Simulation summary

We ran DFT-r2SCAN on Al2O3 [Cmc21, orthorhombic] and found that its hull distance is 98 meV per atom, its energy of cohesion is 6.35 eV atom⁻¹ and its theoretical density is 2.58 g cm⁻³. In the lab, Al2O3 (corundum, R-3c) shows a cohesive energy of 731 kcal/mol and a density of 3.98 g/cm³.

When P vacancy in InAl2P3 [Cc] (site 4a at 0.14 0.09 0.39) is calculated with DD-RSH-CAM, the E(+3/+1) - E_VBM is 0.30 eV, the E_CBM - E(+3/+1) is 2.17 eV, the E(+1/0) - E_VBM is 1.55 eV, the E_CBM - E(+1/0) is 0.92 eV, the E(0/−1) - E_VBM is 1.58 eV and the E_CBM - E(0/−1) is 0.89 eV.

When C16H14N2O4Pb [C2/c, monoclinic] is calculated with r2SCAN+rVV10, the nearest-neighbour H–C distance is 1.08 angstrom, the nearest-neighbour C–O distance is 1.26 angstrom, the nearest-neighbour N–C distance is 1.32 angstrom, the NN C–C separation is 1.36 angstrom and the nearest-neighbour N–Pb distance is 2.52 angstrom.

We ran HSE06+SOC on holes in CeTi2O6 [C2/c] and found that its thermopower at room temperature for a doping level of 1e+18 cm⁻³ is 709 μV K⁻¹, its thermopower at room temperature for a doping level of 1e+19 cm⁻³ is 511 μV K⁻¹, its thermopower at room temperature for a doping level of 1e+20 cm⁻³ is 318 μV K⁻¹ and its thermopower at room temperature for a doping level of 1e+21 cm⁻³ is 150 μV K⁻¹.

When Ti2TaC2N [P63/mmc] is calculated with DFT-r2SCAN, the theoretical density is 8.51 g cm⁻³, the energy above the lowest-energy combination of other phases is 18 meV per atom, the energy of cohesion is 7.46 eV atom⁻¹ and the N(E_F) is 0.14 per eV per atom.

We ran DFT-r2SCAN on Hf5GaSb3 [P63/mcm, hexagonal] and found that its density of states at the Fermi level is 0.35 per eV per atom.

We ran DFT-r2SCAN on Ba3AgSbO6 [R-3c, rhombohedral] and found that its hull distance is 0.0 meV per atom, its energy of cohesion is 4.88 eV atom⁻¹, its theoretical density is 6.61 g cm⁻³ and its formation energy per atom including spin-orbit coupling is -2.274 eV atom⁻¹.

When Y4PdGa3 [Pmm2, orthorhombic] is calculated with DFT-r2SCAN, the palladium electric field gradient (V_zz) is 9.87 ×10²¹ V/m², the (V_xx − V_yy)/V_zz at the Pd site is 0.17, the Pd quadrupolar coupling magnitude is 157 MHz and the frequency of the uppermost Pd NQR line is 46.9 MHz.

When Rh2O3(001) [Pbcn, orthorhombic] (outermost layer a half-occupied layer of O, subsurface O and Rh, from the bulk band edges) is calculated with DFT-HSE06, the surface electron affinity is 4.86 eV.

We ran WC on ScCoC [P42/mmc, tetragonal] (alternating spin-up and spin-down (100) planes) and found that its density of states N(E) averaged over approximately E_F ± 0.4 eV is 0.644 states/eV per atom.

We ran DFT-r2SCAN on Na3PtSc3O8 [R-3m, rhombohedral] and found that its hull distance is 16 meV per atom, its energy of cohesion is 5.55 eV atom⁻¹, its theoretical density is 4.76 g cm⁻³ and its formation energy per atom including spin-orbit coupling is -2.641 eV atom⁻¹.

When V2Ir3Zn [P4/mmm] is calculated with DFT-r2SCAN, the bulk modulus is 255 GPa.

When Tl2PbP2O7 [R32, rhombohedral] is calculated with DFT-HSE06, the calculated band gap is 3.59 eV.

We ran DFT-r2SCAN on NdHo3S6 [P21/m, monoclinic] and found that its Nd root mean square displacement (1D RMSD) at 0 K is 0.035 angstrom, its Ho root mean square displacement (1D RMSD) at 0 K is 0.034 angstrom and its S root mean square displacement (1D RMSD) at 0 K is 0.050 angstrom.

We ran DFT-r2SCAN on FeNiZn2 [P4/mmm, tetragonal] and found that its zinc electric field gradient (V_zz) is -2.47 ×10²¹ V/m², its (V_xx − V_yy)/V_zz at the Zn site is 0.00, its Zn quadrupolar coupling magnitude is 7.28 MHz and its frequency of the uppermost Zn NQR line is 2.18 MHz.

When monoclinic CuO [C2/c] is calculated with rVV10 (remark: without LO-TO splitting), the ω_max(Γ) is 518 cm-1. Experiment gives CuO (C2/c) a highest zone-centre phonon of 625 cm⁻¹ (monoclinic (tenorite), powder, 300 K, Raman spectroscopy).